First-principles data

Zr₂VCo₂ intermetallic in Immm
functional: r2SCAN
zirconium electric field gradient (Vzz): -2.47 ×10²¹ V/m²
Zr quadrupolar asymmetry parameter ηQ: 0.45
modulus of the zirconium nuclear quadrupole coupling e²Qq/h: 10.5 MHz
highest ν_NQR(Zr): 3.04 MHz
vanadium electric field gradient (Vzz): 4.07 ×10²¹ V/m²
V quadrupolar asymmetry parameter ηQ: 0.40

CaCsSbBr₆ in P312
functional: r2SCAN
formation energy from the elements: -1.67 eV per atom

AgAuP₄ (silver gold phosphide) in Cmmm
functional: r2SCAN
silver electric field gradient (Vzz): 18.3 ×10²¹ V/m²
Ag quadrupolar asymmetry parameter ηQ: 0.14
phosphorus electric field gradient (Vzz): -5.26 ×10²¹ V/m²
P quadrupolar asymmetry parameter ηQ: 0.34

Ga₂SbSe₄ in P4/nnc
functional: r²SCAN+rVV10
mean Ga Bader volume: 13.7 Å3
mean Sb Bader volume: 28.0 Å3
mean Se Bader volume: 31.7 Å3

KLi₂VCl₆ (potassium lithium vanadium chloride) in R3̄
functional: r²SCAN+U+rVV10
electron effective mass mn* (density of states): 4.5 m₀
Nc at 300 K: 2.4e+20 per cm³
energy distance to the next-lowest conduction band with the same spin orientation: 1.58 eV
separation between the spin-up and spin-down conduction band minima: 1.21 eV
mh: 5.3 m₀
hole DOS effective mass: 7.2 m₀

PbSnGe₄S₂Te₄ in Cm, -1.5% equibiaxial strain in (001)
functional: PBEsol
wavenumber of the lowest-lying optical phonon at the Brillouin zone centre (negative if imaginary): 41.91 cm^-1

Sc3Pt2 in P-3m1
functional: r2SCAN
bulk modulus K: 117 GPa

Ba2GeSe4 in P21/m, holes
functional: HSE06+SOC
Seebeck coefficient at 600 K and a carrier concentration of 1e+18 cm⁻³: 592 μV/K
Seebeck coefficient at 600 K and a carrier concentration of 1e+19 cm⁻³: 394 μV/K
Seebeck coefficient at 600 K and a carrier concentration of 1e+20 cm⁻³: 206 μV/K
Seebeck coefficient at 600 K and a carrier concentration of 1e+21 cm⁻³: 61 μV/K

CaBi₂MnO₆ (calcium bismuth manganese oxide) in R3
functional: r²SCAN+U
distance to the convex hull: 68 meV per atom
crystal density: 7.54 g/cm3
formation energy per atom including spin-orbit coupling: -1.808 eV per atom

Eu2ZnSi2O7 in P-421m
functional: r2SCAN
electron occupation of the 5d subshell per europium atom: 0.7
occupied Eu 5d band center relative to the Fermi level: -6.97 eV
electron occupation of the 4f subshell per europium atom: 7.0
electron occupation of the 3d subshell per zinc atom: 9.9
occupied Zn 3d band center relative to the Fermi level: -8.20 eV

La₂GaSn₂ intermetallic in C2/m
functional: r2SCAN
mean La Bader volume: 25.5 Å3
mean Ga Bader volume: 24.2 Å3
mean Sn Bader volume: 35.8 Å3

GdPb₃ intermetallic in Pm3̄m
functional: r2SCAN
atomic volume: 28.8 Å³ per atom
experiment: volume = 28.13 Å³/atom (diffraction)